MgPd5 (space group R32) / PBEsol+DMFT / electronic specific heat coefficient 10.230 mJ/(mol K²)
FeS (space group P4/nmm), -2% uniaxial strain along [100] / PBEsol+DMFT / electronic specific heat coefficient 3.140 mJ/(mol K²); vs lab value: FeS (P4/nmm): Sommerfeld coefficient = 5.1 mJ/(mol K²) (at a low temperature, from the heat capacity, on a single crystal)